Calculated properties

cesium barium magnesium sulfide Cs₂BaMg₂S₄ [C2/m]
functional: DFT-PBEsol
V/N: 30.6 Å^3/atom

RuMgSi₂O₆ [C2/m]
functional: DFT-HSE06
V/N: 10.7 Å^3/atom

C₃₄H₁₆ [P2₁/c], -1.5% (001) biaxial strain
functional: r2SCAN+rVV10
V/N: 8.9 Å^3/atom
measured: unstrained C34H16 (P21/c): volume 9.23 Å³/atom (100 K, diffraction)

barium lanthanum niobium oxide Ba₂LaNbO₆ [C2/m], under uniaxial strain of -2% in the [100] direction
functional: LC-ωPBE
V/N: 15.8 Å^3/atom
measured: unstrained Ba2LaNbO6 (C2/m): volume 15.61 Å³/atom (300 K, diffraction)

barium iridium oxide Ba₆Ir₅O₁₆ [Cmce]
functional: DFT-r2SCAN
V/N: 14.9 Å^3/atom

intermetallic TiTaFeCo [F4̄3m], -1% (001) biaxial strain
functional: MACE-MPA-0 (machine-learned potential)
V/N: 13.7 Å^3/atom

ScKGeO₄ [Pnma], ISPIN = 1
functional: r2SCAN+rVV10
V/N: 13.6 Å^3/atom

IrBaAsO₆ [P312]
functional: SOGGA
V/N: 14.3 Å^3/atom

intermetallic V₂MnAl [P4₂/mmc]
functional: LAK
V/N: 13.0 Å^3/atom

intermetallic VAl₁₀ [Fd3̄m]
functional: DFT-r2SCAN
V/N: 16.7 Å^3/atom

nickel titanium niobium nitride NiTi₂NbN₅ [P6̄m2]
functional: DFT-r2SCAN
V/N: 11.1 Å^3/atom

lanthanum trihydride [P6₃/mmc]
functional: PET-MAD-S 1.6 (machine-learned potential)
V/N: 12.4 Å^3/atom

MgCs₂Br₂Cl₂ [I4/mmm]
functional: DFT-r2SCAN
V/N: 33.7 Å^3/atom

Al₃Cu₃Ir₂NiHf₃ [Imm2]
functional: DFT-HSE06
V/N: 15.0 Å^3/atom

potassium zinc oxide K₄ZnO₃ [Cc]
functional: DFT-r2SCAN
V/N: 20.4 Å^3/atom

InAl2NP2 [I-4m2], -4.5% uniaxial strain along [001]
functional: DFT-PBEsol
V/N: 17.3 Å^3/atom

Ca₂Sr₂Sb₂Te [I4/mmm]
functional: DFT (LDA)
V/N: 36.1 Å^3/atom

nickel aluminum boride NiAl₂B₂ [P4/mbm]
functional: DFT-HSE06
V/N: 9.6 Å^3/atom

BaCu4P2 [Cmmm]
functional: DFT-r2SCAN
V/N: 17.3 Å^3/atom

thallium barium uranium chloride Tl₂BaUCl₈ [Pmmm]
functional: r2SCAN+rVV10
V/N: 30.2 Å^3/atom

intermetallic CaMg₂Au₂ [I4/mmm]
functional: DFT-HSE06
V/N: 22.7 Å^3/atom

Nd₄Na₅Si₄O₁₆F [I4̄]
functional: r2SCAN+rVV10
V/N: 12.8 Å^3/atom

barium chromium niobium oxide Ba₂CrNbO₆ [Fm3̄m], under uniaxial strain of +0.8% in the [111] direction
functional: DFT-PBEsol
remark: not the ground state
V/N: 12.8 Å^3/atom

K2Ag2ZrSe4 [C222]
functional: r2SCAN+rVV10
V/N: 28.3 Å^3/atom